Computed values

orthorhombic Sb$_{2}$Se$_{3}$ [No. 62]
functional: r2SCAN+D4
density: 5.68 g/cm³
energy above competing phases: -52 meV/atom
lab value: density 5.81 g/cm³ (300 K)

C [Fd-3m], +1.6% uniaxial strain along [001]
functional: GFN1-xTB (tight binding)
calculated smallest direct gap: 5.794 eV
lab value: unstrained C (Fd-3m): smallest direct gap 7.3 eV (ultraviolet reflectance with Kramers-Kronig analysis)

CdGeP$_{2}$ chalcopyrite
functional: PET-OMAD-S (machine-learned potential)
remark: without LO-TO splitting
highest zone-center phonon: 373 cm⁻¹

MgOs$_{2}$O$_{6}$ [No. 149]
functional: r2SCAN
volume: 10.3 Å³ per atom

Ba4N2Se [Cmcm]
functional: r2SCAN
magnetic moment: 0.00 μB per atom

WMoO$_{6}$ [No. 129]
functional: PBEsol
lattice constant a: 5.287 Å
lattice constant c: 7.978 Å
density: 5.596 g/cm³
mean distance to the nearest neighbour: 1.810 Å
shortest distance from W to its first shell of neighbours: 1.738 Å
longest distance from W to its first shell of neighbours: 1.896 Å

Pd$_{3}$Cu [No. 139], neutral C interstitial defect (C$_\text{i}$), Pd-rich environment, 32 atoms per supercell
functional: LDA
remark: doubtful: it includes the strain energy of another functional's geometry
formation energy: 0.52 eV

FeVO2(OH)2 [Fdd2]
functional: HSE06
magnetic moment: 0.00 μB per atom

Al$_{2}$NP [No. 160], -2.4% isotropic strain within the (0001) plane
functional: HSEsol
remark: doubtful: the step to a band edge, which was taken from another method's bands, may not hold here
calculated band gap: 0.00 eV

HgF$_{2}$ [No. 62]
functional: HSE06
calculated band gap: 2.68 eV

LiSrN [P42/mmc]
functional: r2SCAN
remark: without LO-TO splitting
highest zone-center phonon: 593 cm⁻¹

LaRu$_{4}$AlGe$_{3}$ [No. 107]
functional: r2SCAN
magnetic moment: 0.00 μB per atom

TiZr$_{4}$N$_{5}$ [No. 71]
functional: r2SCAN
calculated band gap: 0.00 eV

LiMnO2 [Cm]
functional: r2SCAN+U+rVV10
density: 3.93 g/cm³
lab value: LiMnO2 (orthorhombic, Pmmn): density 4.2 g/cm³

Ca2MgPd2 [Immm]
functional: r2SCAN
density: 4.65 g/cm³
energy above competing phases: -24 meV/atom
cohesive energy: 3.47 eV/atom
states at Fermi level: 0.41 per eV per atom

WTe$_{2}$, two-dimensional crystal, two monolayers stacked with a 180° twist, tellurium above tungsten
functional: r2SCAN
electron affinity: 3.61 eV

Nb$_{6}$Ni$_{8}$Be$_{15}$ [No. 225]
functional: r2SCAN
calculated band gap: 0.00 eV

Ca2Mn3O8 [R-3m], transition: Curie
functional: r2SCAN fit to orders
Curie-Weiss temperature by the fit to orders: 58 K
lab value: Ca2Mn3O8 (C2/m): Curie-Weiss temperature -150.5 K (by magnetic susceptibility, on a polycrystal)

Cu$_{7}$Al$_{2}$Ga$_{2}$ [No. 187]
functional: PBE+D3(BJ)
calculated band gap: 0.00 eV

CsSnBi [No. 186]
functional: HSE06
calculated least direct gap: 0.34 eV
density: 5.80 g/cm³
energy above competing phases: 10 meV/atom

rutile MgF$_{2}$
functional: PBEsol
lattice constant a: 4.637 Å
lattice constant c: 3.063 Å
density: 3.142 g/cm³
mean distance to the nearest neighbour: 1.989 Å
shortest distance from Mg to its first shell of neighbours: 1.989 Å
longest distance from Mg to its first shell of neighbours: 2.002 Å
lab value: a = 4.623, c = 3.052 Å (tetragonal, 298 K), density 3.148 g/cm³ (sellaite)

Sc$_{3}$Ni$_{2}$Al$_{4}$ [No. 174]
functional: r2SCAN
volume: 16.6 Å³ per atom

BaCo$_{2}$P$_{2}$ [No. 139]
functional: PBEsol
remark: the magnetic order is undecided
largest atomic moment: 0.23 μB
magnetisation: 0.07 T
size of the spin polarisation at Fermi level: 27 %
lead of parallel spins over the best other order: 0.0 meV per magnetic atom

beta-cristobalite SiO$_{2}$ [No. 122], -1.5% isotropic strain within the (001) plane
functional: HSE06@PBE
calculated band gap: 7.81 eV
lab value: unstrained SiO2 (quartz, P3121): band gap 9.0 eV (approximate)